Calculated properties

formula	symmetry	system	functional	remark	result	experimental value
NV⁻ in (+0.6, +0.6, 0)%-strained diamond with a back-site germanium impurity	-	-	PBE (216 sites)	-	D value 2015 MHz; ¹³C Fermi contact term at C1 150 MHz; dipolar hf parameter b (¹³C, C1) 26.0 MHz	-
rock-salt CsCl	Fm-3m	(110) surface	r2SCAN+rVV10	-	surface formation energy 0.23 J/m2	-
brizziite (NaSbO3)	-	-	r2SCAN+rVV10	-	calculated density 5.01 g/cc; E_compound − E_competing phases -75 meV per atom; cohesive energy per atom 4.33 eV per atom	density 4.8 g/cm³ (powder, commercial grade, about 95% pure)
monoclinic Sc2GeHfO7(010) slab	#8	13.2-Å-thick slab	r2SCAN+rVV10	-	surface electron affinity χ 2.51 eV	-
tetragonal sodium zinc silicide NaZnSi3	#107	-	r²SCAN	-	calculated density 3.22 g/cc; cohesive energy per atom 3.21 eV per atom; total density of states (TDOS) at E_F 0.18 per eV per atom	-
hexagonal intermetallic Th3CoNi2In3	#189	without spin polarization	r²SCAN	-	calculated density 10.51 g/cc; cohesive energy per atom 4.77 eV per atom; total density of states (TDOS) at E_F 0.75 per eV per atom	-
monoclinic BiSb3S3Te3	#8	-	PBE+D3(BJ)	-	average volume per atom 27.6 Å^3/atom	-
orthorhombic rubidium nickel arsenide Rb2NiAs2	#62	-	r²SCAN	-	formation energy -0.51 eV per atom	-
CdZnTe2	R3m	-	HSE06	-	computed direct gap E_g^dir 1.69 eV	-
zinc-blende AlP	F-43m	-	GGA-PBEsol	-	a-axis length 5.469 Å; calculated density 2.353 g/cc; mean nearest-neighbor separation 2.368 Å; distance from phosphorus to the closest atom in its first coordination shell 2.368 Å; maximum first-shell P–neighbour separation r_max 2.368 Å	a = 5.42 Å (zinc blende), density 2.4 g/cm³ (cubic, 300 K)
TlSn2Cl5	I4/mcm	-	r2SCAN+rVV10	-	pressure derivative of the average refractive index (dn/dP) 72.49 10⁻³ per GPa; highest photoelastic stress coefficient 36.26 per TPa; maximum M_2 (longitudinal acoustic mode) 165.5 10⁻¹⁵ s³/kg; maximum Brillouin figure of merit n⁷p²/(ρv) 1392 10⁻⁹ m² s/kg	-
cubic Cs2SeBr6	#225	Sr at the Cs position, 1 of 8 replaced	r²SCAN	-	computed occupied-unoccupied gap 0.000 eV	-
Ac2ThGeSe3	Cc	-	HSE06	-	computed electronic band gap 0.74 eV	-
orthorhombic HfGeO4	#65	-	GGA-PBEsol	-	electron effective mass 0.34 m0	-
T2-MgAl2C2	P-3m1	-	LDA	-	harmonic average of the effective mass of holes over crystal directions 0.622 m0	-
rhombohedral thorium iridium rhenium iodide Th2IrReI2	#160	-	r²SCAN	-	formation energy -0.89 eV per atom	-
hexagonal europium beryllium phosphide EuBeP	#187	-	r²SCAN	-	calculated density 5.92 g/cc; E_compound − E_competing phases -2 meV per atom; cohesive energy per atom 4.09 eV per atom; total density of states (TDOS) at E_F 0.61 per eV per atom	-
monoclinic lithium manganese fluoride LiMnF4	#14	-	r2SCAN+U	-	calculated density 3.50 g/cc	-
Ac2NiMnO6	I4/m	-	r2SCAN+U	-	E_compound − E_competing phases -48 meV per atom	-
hexagonal sodium copper telluride NaCuTe	#194	-	r2SCAN+rVV10	-	wavenumber of the softest optical phonon 44 cm-1; highest zone-centre phonon wavenumber with the longitudinal-optical (LO) correction 208 cm-1; vibrational frequency of sodium moving in phase with its own copies 140 cm-1	-
orthorhombic BN	#42	2D form, 3-layer stack	rev-vdW-DF2	-	cleaving energy 0.37 J/m2	-
NaCl-type KBr	-	at a pressure of 6 GPa	GGA-PBE	without LO-TO splitting	highest Γ-point phonon frequency 169 cm-1	KBr (Fm-3m): highest zone-centre phonon 115 cm⁻¹ (film, far-infrared transmission)
cubic MnKBO3	#198	-	r2SCAN+U	-	energy gain ΔE of the spin-spiral (SS) state vs. the lowest collinear state 4.3 meV per magnetic atom; spin rotation per unit length along the spiral propagation direction 169 ° per nm; real-space periodicity of the spiral magnetic order 21 Å; deviation from collinearity of the nearest mutually rotated spins in the spin spiral 60 deg	-
hexagonal intermetallic BaCdPb	#194	-	r2SCAN+rVV10	-	calculated density 7.29 g/cc; cohesive energy per atom 2.81 eV per atom; total density of states (TDOS) at E_F 0.07 per eV per atom	-
orthorhombic VAgSiO5	#44	-	r2SCAN+U	-	calculated density 4.16 g/cc; E_compound − E_competing phases 91 meV per atom	-
orthorhombic titanium niobium germanide TiNb2Ge2	#26	-	r²SCAN	-	calculated density 7.65 g/cc; E_compound − E_competing phases 13 meV per atom; cohesive energy per atom 5.66 eV per atom; total density of states (TDOS) at E_F 0.29 per eV per atom	-
trigonal calcium magnesium nitride CaMg2N2	#164	-	r²SCAN	-	calculated density 2.97 g/cc; E_compound − E_competing phases -48 meV per atom; cohesive energy per atom 4.00 eV per atom	-
monoclinic Ba5O6	#8	-	PBEsol, of the electrons alone, at long wavelengths	-	refractive index 2.062; linear birefringence 0.055	-
tetragonal LuAsSe	#129	-	r2SCAN+rVV10	-	calculated density 8.75 g/cc; E_compound − E_competing phases 14 meV per atom; cohesive energy per atom 5.00 eV per atom; total density of states (TDOS) at E_F 0.14 per eV per atom	-
Mg(ClO4)2·6H2O	Pmn21	-	r2SCAN+D3	-	formation energy -0.91 eV per atom	formation enthalpy -2446 kJ/mol for Mg(ClO4)2(H2O)6, or -0.8742 eV/atom (298 K)
orthorhombic cobalt iron selenide CoFe2Se4	#63	-	r²SCAN	-	calculated density 4.85 g/cc; cohesive energy per atom 3.75 eV per atom	-
delta-TiH2	Fm-3m	at 2 GPa	GGA-PBEsol	without LO-TO splitting	highest Γ-point phonon frequency 1328 cm-1	-